Computed values

We ran r²SCAN on CaAu2P [Cm] and found that its average Ca Bader charge is 1.49 e, its average Au Bader charge is -0.59 e and its average P Bader charge is -0.32 e.

We ran r²SCAN+rVV10 on BaSnP2Se8 [P-3] and found that its G-modulus is 22.7 GPa, its elastic modulus (E) is 55.8 GPa, its Poisson ratio is 0.23, its D_calc is 4.98 g cm⁻³, its bulk modulus of elasticity is 33.9 GPa and its A^U is 0.32.

When a rhombohedral GaF3(10-14)/cubic Ag2O(100) junction is calculated with r²SCAN+rVV10, the shortest nearest-neighbor distance across the interface is 1.79 Å and the interfacial dipole energy is 3.18 eV.

When conduction electrons in AuCs3Ge4 [Pmmn] is calculated with r²SCAN + SOC (remark: The undoped crystal's own electrons and holes change the coefficient by 10 μV/K or more up to 10¹⁸ per cm³ at 900 K, and the second set's often at heavier doping and lower temperature too. Those values hang on the gap, and on giving electrons and holes the same relaxation time. r2SCAN usually makes a gap too narrow. HSE06 gives these bands a gap of 1.24 eV), the absolute Seebeck coefficient S(T = 300 K) at doping level N = 1e+18 cm⁻³ is -514 μV/K, the absolute Seebeck coefficient S(T = 300 K) at doping level N = 1e+19 cm⁻³ is -318 μV/K, the absolute Seebeck coefficient S(T = 300 K) at doping level N = 1e+20 cm⁻³ is -137 μV/K and the absolute Seebeck coefficient S(T = 300 K) at doping level N = 1e+21 cm⁻³ is -31 μV/K.

We ran r²SCAN on Co3Zn5 [Cmmm] (remark: metallic, and in good metals electrons carry most of the heat) and found that its B/G ratio is 2.38, its speed of sound (longitudinal) is 5.03 km/s, its vt is 2.61 km/s, its mean sound velocity vm is 2.92 km/s, its Debye temperature is 374 K and its minimum lattice contribution to the thermal conductivity is 1.1 W/mK.

When CaAg2O4 [Pbcm] is calculated with r²SCAN, the enthalpy of formation is -1.07 eV atom⁻¹.

When LaPtIn3 [I4mm] (-1% biaxial strain in the (001) plane) is calculated with HSE, the computed energy gap is 0.00 eV.

When Ga6HfSc2 [P6/mmm] is calculated with r²SCAN, the 11 component of the elastic stiffness tensor in Voigt notation is 180 GPa, the 12 component of the elastic stiffness tensor in Voigt notation is 60.4 GPa, the 13 component of the elastic stiffness tensor in Voigt notation is 81.9 GPa, the 33 component of the elastic stiffness tensor in Voigt notation is 116 GPa and the 44 component of the elastic stiffness tensor in Voigt notation is 84.3 GPa.

We ran r²SCAN on ordered Ba0.5Ca0.5Sn [Cmcm] and found that its 11 component of the elastic stiffness tensor in Voigt notation is 75.3 GPa, its 12 component of the elastic stiffness tensor in Voigt notation is 20.7 GPa, its 13 component of the elastic stiffness tensor in Voigt notation is 25.3 GPa, its 22 component of the elastic stiffness tensor in Voigt notation is 46.1 GPa, its 23 component of the elastic stiffness tensor in Voigt notation is 15.7 GPa and its 33 component of the elastic stiffness tensor in Voigt notation is 82.3 GPa.

When Fe5Pd7 [C2/m] is calculated with r²SCAN, the 46 component of the elastic stiffness tensor in Voigt notation is 20.5 GPa.

We ran r²SCAN with HSE06 band edges on interstitial H in Ba2CaO6Te [Fm-3m] and found that its luminescence band width at 300 K for capture of a hole by the defect with charge -1 is 0.76 eV.

We ran r²SCAN on YbIr3B2 [P6/mmm] and found that its maximum ρλ over the transport axes is 22.5 ×10⁻¹⁶ Ω m².

When a neutral vacancy on the Co sublattice in Co4NaO8Y [F-43m] (supercell of 28 atoms) is calculated with GGA-PBEsol, the total spin magnetic moment of the cell is 3.002 Bohr magnetons and the max. atomic spin moment ms is 0.521 Bohr magnetons.

Measurements on K2CeSi6O15 (C2/c) find a volume of 14.03 Å³/atom (diffraction). When K2CeSi6O15 [C2/c] is calculated with r²SCAN, the mean atomic volume is 14.1 Å³/atom.

We ran HSE on Al2BiSbTe4 [P2/m] (pressurized to 1 GPa) (remark: without LO-TO splitting) and found that its highest phonon wavenumber at q = 0 (without LO–TO splitting) is 258 cm^-1.

We ran r²SCAN on Ba3N2O12Si6 [P-3] and found that its mean on-site force constant Φii of Ba is 81 N/m, its mean on-site force constant Φii of Si is 717 N/m, its mean on-site force constant Φii of O is 320 N/m and its mean on-site force constant Φii of N is 483 N/m.

When AsB2P(110) surface [I-42d] (thickness t = 8.2 Å) is calculated with GGA-PBEsol, the surface electron affinity χ is 5.01 eV.

When IrSnV [F-43m] is calculated with r²SCAN, the enthalpy of formation is -0.41 eV atom⁻¹.

We ran r²SCAN on InPdSr(001) surface [Pnma] (Sr-terminated, with Pd beneath) and found that its work function Φ is 2.62 eV.

When Br4CoKRb [P2_1/m] is calculated with r²SCAN+U+rVV10 shifted to the HSE06 gap, the direct absorption onset at α = 1 μm⁻¹ is 4.32 eV, the computed E_onset − Eg is 0.08 eV, the direct absorption onset at α = 10 μm⁻¹ is 4.48 eV, the absorption coefficient at 589 nm from direct transitions is 0.00 per μm and the theoretical maximum power conversion efficiency of a 0.5 μm thick solar cell from direct absorption is 0.0 %.

We ran r²SCAN with HSE06 band edges on P on N's site in BaSi6N8 [Imm2] (site 4c at 0.22 0 0.54) (remark: further charges may be stable) and found that its E_ZPL (electron capture, initial charge +1) is 3.47 eV, its E_rel (e⁻ capture at q = +1) is 0.60 eV, its mean energy of the phonons coupled to electron capture by a center of charge +1 is 78 meV, its Huang–Rhys factor S (lower bound, electron capture, q = +1) is 7.7 and its emission peak energy for radiative electron capture in charge state +1 is 2.87 eV.

When MnAlSi [I4mm] is calculated with r²SCAN, the maximum phonon frequency is 528 cm^-1, the phonon band centre is 320 cm^-1, the Debye temperature θD from the average phonon frequency is 615 K, the largest phonon band gap is 0 cm^-1, the phonon zero-point energy EZP is 59.6 meV per atom and the specific heat cv at 298 K is 0.554 kJ/(kg K).

We ran r²SCAN+rVV10 on AuGe5Te4 [Cm] and found that its enthalpy of formation is 0.06 eV atom⁻¹.

As measured, Nb3Pb (A15, Pm-3n) has a band gap of 0 eV (a metal, no gap). We ran HISS on Nb3Pb [Cmcm] and found that its computed energy gap is 0.00 eV.

When C20H12Cl2N2Pd [P-1] is calculated with r²SCAN+rVV10, the enthalpy of formation is 0.07 eV atom⁻¹.

When a Ho-for-Ba substitution in BaF10Ti2 [C2/c] is calculated with r²SCAN with HSE06 band edges (remark: further charges may be stable), the no-phonon line energy for hole trapping by the defect in charge state 0 is 4.47 eV, the reorganization energy for hole capture by the q = 0 defect is 1.33 eV, the mean phonon energy ħω for hole capture at q = 0 is 65 meV, the Huang–Rhys factor S (lower bound, hole capture, q = 0) is 20.3, the classical activation barrier to radiationless hole capture at a centre of charge 0 is 1.86 eV and the luminescence peak if a centre of charge 0 captures a hole radiatively is 3.14 eV.

When GaOSr3(221) surface [Pm-3m] is calculated with r²SCAN, the γ_surf is 0.72 J/m2.

When C6H4Br2S [P2_1/c] is calculated with HSE, the computed energy gap is 3.42 eV.

When NiSi2Zr2 [Immm] is calculated with MACE-MPA-0 (machine-learned potential), the mean atomic volume is 16.1 Å³/atom.

When GaNa3Se3 [P2_1/c] is calculated with r²SCAN+rVV10, the 11 component of the elastic stiffness tensor in Voigt notation is 41.1 GPa, the 12 component of the elastic stiffness tensor in Voigt notation is 14.1 GPa, the 13 component of the elastic stiffness tensor in Voigt notation is 19.3 GPa, the 22 component of the elastic stiffness tensor in Voigt notation is 40.6 GPa, the 23 component of the elastic stiffness tensor in Voigt notation is 18.9 GPa and the 33 component of the elastic stiffness tensor in Voigt notation is 41.3 GPa.

When Fe4Rh3 [I4/mmm] is calculated with r²SCAN, the G-modulus is 89.5 GPa, the elastic modulus (E) is 234 GPa, the Poisson ratio is 0.31, the D_calc is 9.65 g cm⁻³, the bulk modulus of elasticity is 204 GPa and the A^U is 1.1.

When Al9FeLa [P6_3/mmc] is calculated with r²SCAN, the lanthanum 5d occupation number per atom is 2.1, the EF-referenced center of mass of the occupied La 5d partial DOS is -2.85 eV, the lanthanum 4f occupation number per atom is 0.2, the EF-referenced center of mass of the occupied La 4f partial DOS is -1.18 eV, the iron 3d occupation number per atom is 7.3 and the EF-referenced center of mass of the occupied Fe 3d partial DOS is -1.72 eV.